DFT results

Q: What does HSE give for a vacancy on the O sublattice (V_O) in Be2Na4K2O5 (P4_2/mnm) (at (0, 0, 0), Wyckoff 2a) (remark: further charges may be stable)?
A: The transition level above valence band (+2/+1) is 2.07 eV, the transition level below conduction band (+2/+1) is 2.07 eV, the transition level above valence band (+1/0) is 3.05 eV and the transition level below conduction band (+1/0) is 1.09 eV.

Task: estimate the r2SCAN+rVV10 result for R-3m LiCoO2(10-14) on Fm-3m CaTe(100).
Answer: work of separation 0.647 J/m², shortest distance across 2.36 Å and interface dipole -0.0773 eV

Q: What does HSE give for hexagonal ScFeO3?
A: The calculated band gap is 3.03 eV.

Task: estimate the HSE06 + SOC result for conduction electrons in Ta4Ca5O15 (P-3c1).
Answer: Seebeck coefficient at 600 K (doping 1e+18 per cm³) -681 μV/K, Seebeck coefficient at 600 K (doping 1e+19 per cm³) -484 μV/K, Seebeck coefficient at 600 K (doping 1e+20 per cm³) -295 μV/K and Seebeck coefficient at 600 K (doping 1e+21 per cm³) -154 μV/K

Task: estimate the HSE result for Au2AsP2 (C2/m).
Answer: calculated band gap 0.09 eV

Task: estimate the r2SCAN+rVV10 result for SnPb3Te4 (P4/mmm).
Answer: energy above hull 5 meV/atom, cohesive energy 3.28 eV/atom, density 7.73 g/cm³ and formation energy with spin-orbit coupling -0.368 eV/atom

Task: estimate the r²SCAN result for cubic double perovskite GaSr2SbO6.
Answer: electron density of states mass 0.23 m_e, effective density of conduction states at 300 K 2.8e+18 per cm³, distance to the next conduction band 4.07 eV, hole mass 1.8 m_e, hole density of states mass 5.1 m_e and effective density of valence states at 300 K 2.9e+20 per cm³

Q: What does r²SCAN give for Nb2Li16ON8 (R-3) (evaluated at temperature T = 300 K)?
A: The lattice thermal conductivity within one 100 nm grain (a) is 4.2 W/(m K), the lattice thermal conductivity within one 100 nm grain (b) is 4.2 W/(m K) and the lattice thermal conductivity within one 100 nm grain (c) is 3.9 W/(m K).

Q: What does GGA-PBEsol give for ordered In0.25Ga0.25Sc0.5N (R3m)?
A: The lowest optical phonon at the zone centre (negative if imaginary) is 69.46 cm⁻¹, the mean electronic relative permittivity is 7.027 and the long-wavelength refractive index (mean over directions) is 2.651.

Task: estimate the r²SCAN result for Al2Ga2Sb2O9 (Pbam).
Answer: strongest infrared line 490 cm-1, strongest infrared line's intensity 2310 km/mol, total infrared intensity 12073 km/mol and highest polar longitudinal frequency 905 cm-1

Task: estimate the the study of doping limits (r2SCAN+rVV10, against HSE06's band edges) result for ordered CuAl5Te0.2S7.8 (P1).
Answer: p-type doping limit above the valence-band top 1.11 eV, n-type doping limit below the conduction-band bottom 0.78 eV and lower doping limit 0.78 eV

Q: What does HSE06 + SOC give for electrons in CaTi2O5 (Pbam)?
A: The Seebeck coefficient at 300 K (doping 1e+18 per cm³) is -653 μV/K, the Seebeck coefficient at 300 K (doping 1e+19 per cm³) is -456 μV/K, the Seebeck coefficient at 300 K (doping 1e+20 per cm³) is -268 μV/K and the Seebeck coefficient at 300 K (doping 1e+21 per cm³) is -114 μV/K.

Q: What does r²SCAN give for TaRu3 (R-3m)?
A: The nearest neighbours (Ta–Ru) is 2.67 Å and the nearest neighbours (Ru–Ru) is 2.68 Å.

Task: estimate the r²SCAN result for OsNiNb (P6_3/mmc).
Answer: density 13.59 g/cm³, energy above competing phases -60 meV/atom, cohesive energy 6.70 eV/atom and states at Fermi level 0.42 per eV per atom

Q: What does r²SCAN give for MnCo2Se4 (C2/m) (evaluated at temperature T = 300 K)?
A: The median speed (heat carriers along the best direction) is 1.8 km/s and the median lifetime (heat carriers along the best direction) is 6.2 ps.

Q: What does r²SCAN give for Al8Cu3La3 (Immm)?
A: The bulk modulus is 77 GPa.

Task: estimate the GGA-PBEsol result for PbCd4S5 (Imm2).
Answer: formation energy -0.55 eV/atom

Task: estimate the r2SCAN shifted to the HSE06 gap result for Sr2Ag2NiO2Se2 (I4/mmm).
Answer: refractive index at 589 nm (across c) 2.57 and refractive index at 589 nm (along c) 3.34

Task: estimate the r²SCAN result for InScCa2O (P4/mmm).
Answer: states at the Fermi level 0.13 per eV per atom

Q: What does WC give for NbTa2B6 (R-3m)?
A: The density of states within about 0.2 eV of the Fermi level is 0.332 states/eV per atom.

Task: estimate the MACE-MPA-0 (machine-learned potential) result for Au3Mo (R-3m) (keeping the MoPd3 lattice).
Answer: lowest optical phonon at the zone centre (negative if imaginary) 63.98 cm⁻¹

Task: estimate the r²SCAN result for Ca2Sc2CBi2 (I4/mmm).
Answer: interband ε2 (3 eV) 12 and interband ε2 (5 eV) 8.2

Q: What does r²SCAN give for ordered Ta0.5Nb0.5Mn (P4/mmm)?
A: The resistivity rise at 300 K is 0.39 % per K, the resistivity at 77 K is 0.50 μΩ cm, the resistivity of 8nm wire along best of three axes at 300 K is 23 μΩ cm, the current weighted mean free path at 300 K is 34 nm, the Drude lifetime at 300 K is 41 fs and the electronic thermal conductivity by Wiedemann Franz at 300 K is 150 W/(m K).

Task: estimate the HSE result for rucklidgeite (Bi2PbTe4) (R-3m).
Answer: calculated least direct gap 0.94 eV, calculated band gap with spin-orbit coupling 0.10 eV and calculated least direct gap with spin-orbit coupling 0.11 eV
When Bi2PbTe4 (R-3m) is measured, the band gap is 0.23 eV (an indirect gap, at 17 K, by angle-resolved photoemission, on a single crystal).

Task: estimate the r²SCAN result for Ga4HgP4Se (R3m).
Answer: electronic permittivity 9.78, ionic permittivity 4.19, refractive index 3.13, birefringence 0.110, reflectance below the gap 0.266 and electronic polarisability 38.6 Å³ per formula unit

Q: What does HSE give for L12 Rh3Nb?
A: The bulk modulus is 288 GPa.

Q: What does r2SCAN with HSE06 band edges give for B on O's site in rutile SnO2 (P42/mnm) (remark: further charges may be stable)?
A: The unpaired electrons (charge +3) is 0.00 and the unpaired electrons (charge +2) is 1.

Task: estimate the r2SCAN+rVV10 with HSE06 band edges result for hexagonal MoS2(0001) grown on tetragonal SrTiN2(001).
Answer: valence offset (film less substrate) -0.76 eV and conduction offset (film less substrate) -1.23 eV

Task: estimate the r²SCAN result for InCuIrMg (F-43m).
Answer: states at the Fermi level per eV per atom of its element (Ir 5d) 0.67, states at the Fermi level per eV per atom of its element (Cu 3d) 0.099, states at the Fermi level per eV per atom of its element (In 5s) 0.064 and states at the Fermi level per eV per atom of its element (In 5p) 0.43

Task: estimate the r²SCAN result for RhLi4O4 (P-1).
Answer: field gradient Vzz (Rh) -13.8 ×10²¹ V/m² and field gradient's asymmetry (Rh) 0.13

Q: What does r²SCAN give for InMg4Ba (Cmcm)?
A: The mean Bader charge (Ba) is 1.04 e, the mean Bader charge (Mg) is 0.49 e and the mean Bader charge (In) is -2.98 e.

Q: What does HSE06 + SOC give for electrons in wurtzite CdO (P63mc)?
A: The Seebeck coefficient at 600 K (doping 1e+18 per cm³) is -358 μV/K, the Seebeck coefficient at 600 K (doping 1e+19 per cm³) is -175 μV/K and the Seebeck coefficient at 600 K (doping 1e+20 per cm³) is -57 μV/K.